compound & symmetry & method & result & observed \\
\hline
RbLiPu$_{2}$S$_{4}$ & Cmcm & r²SCAN & site moments (Pu) 4.73 μB & - \\
Rb$_{2}$TlNpF$_{8}$ & I$\bar{4}$m2 & r2SCAN+U & site moments (Np) 1.82 μB & - \\
LaNi$_{2}$Pt & R$\bar{3}$m & r²SCAN & site moments (Ni) 0.27 μB & - \\
Sc$_{14}$HfTi & Amm2 & r²SCAN & site moments (Hf) 0.04 μB; site moments (Ti) -0.78 μB & - \\
YCo$_{4}$Ge$_{2}$ & P4$_{2}$/mnm & r²SCAN & site moments (Y) -0.05 μB; site moments (Co) 1.68 μB & - \\
Ce$_{6}$Pd$_{6}$P$_{17}$ & I$\bar{4}$3m & r²SCAN & site moments (Ce) 1.00 μB & - \\
KNaNbBr$_{6}$ & P$\bar{3}$1c & r2SCAN+rVV10 & site moments (Nb) 0.70 μB & - \\
Sc4FeAl3 & P4/mmm & r²SCAN & site moments (Fe) 2.25 μB & - \\
Cs$_{2}$VI$_{5}$Cl & Cm & r2SCAN+U+rVV10 & site moments (V) 1.51 μB; site moments (Cl) -0.04 μB & - \\
FePd$_{2}$Pt & P4/mmm & r²SCAN & site moments (Fe) 3.35 μB; site moments (Pd) 0.35 μB; site moments (Pt) 0.12 μB & - \\
TiVCoAl & F-43m & r²SCAN & site moments (Ti) 0.30 μB; site moments (V) 2.21 μB; site moments (Co) -0.06 μB & - \\
RbYPuCl$_{6}$ & P$\bar{3}$1c & r2SCAN+U & site moments (Y) 0.03 μB; site moments (Pu) 5.46 μB & - \\
NaIn$_{2}$PuI$_{6}$ & R3 & r2SCAN+rVV10 & site moments (Pu) 4.92 μB & - \\
TiVAl$_{6}$ & P4/mmm & r²SCAN & site moments (Ti) 0.12 μB; site moments (V) 1.81 μB & - \\
Ba$_{4}$ScRe$_{2}$O$_{12}$ & R$\bar{3}$m & r²SCAN & site moments (Re) 0.20 μB & - \\
MnAlCrO4 & Imma & r2SCAN+U & site moments (Mn) 4.02 μB; site moments (Cr) -2.43 μB & - \\
Na$_{2}$LiMnF$_{6}$ & P2$_{1}$/c & r2SCAN+U & site moments (Mn) 3.29 μB & - \\
C$_{8}$H$_{16}$CuN$_{8}$Pt & P$\bar{1}$ & r2SCAN+rVV10 & site moments (Cu) 0.64 μB & - \\
UPu4O10 & I4/m & r2SCAN+U & site moments (U) 1.52 μB; site moments (Pu) 3.71 μB & - \\
Sr$_{2}$RuNbO$_{6}$ & I4/m & r²SCAN & site moments (Ru) 0.63 μB; site moments (Nb) -0.05 μB & - \\
La$_{6}$MnSn$_{2}$S$_{14}$ & P3 & r²SCAN & site moments (Mn) 4.34 μB & - \\
Eu$_{6}$OsO$_{12}$ & R$\bar{3}$ & r²SCAN & site moments (Eu) 5.97 μB; site moments (Os) 0.90 μB & - \\
MnNi14Al & P4/mmm & r²SCAN & site moments (Mn) 3.51 μB; site moments (Al) -0.04 μB & - \\
C13H13CuKN2O3S & P-1 & r2SCAN+rVV10 & site moments (Cu) 0.63 μB & - \\
LaMnNi$_{4}$ & Cmmm & r²SCAN & site moments (La) -0.11 μB; site moments (Mn) 3.63 μB & LaMnNi4 (alloy, P6/mmm): ordered moment = 3.25 μB (for Mn, 30 K, neutron powder diffraction) \\
Y$_{2}$Co$_{15}$Al$_{2}$ & R$\bar{3}$m & r²SCAN & site moments (Y) -0.23 μB; site moments (Al) -0.07 μB & - \\
KAg2PuCl6 & R-3 & r2SCAN+U & site moments (Pu) 4.73 μB & - \\
Bi$_{2}$ZnRhO$_{6}$ & R3 & r²SCAN & site moments (Rh) 0.37 μB & - \\
CmTeCl & P4/nmm & r2SCAN+rVV10 & site moments (Cm) 6.80 μB; site moments (Te) -0.05 μB & - \\
C$_{28}$H$_{28}$CoN$_{2}$O$_{6}$ & P$\bar{1}$ & r2SCAN+rVV10 & site moments (Co) 2.56 μB & - \\
Na$_{4}$CuPu$_{3}$S$_{8}$ & R$\bar{3}$m & r²SCAN & site moments (Cu) -0.25 μB; site moments (Pu) 4.37 μB & - \\
Ag$_{2}$Cr$_{3}$NbS$_{8}$ & C2 & r²SCAN & site moments (Nb) 0.12 μB & - \\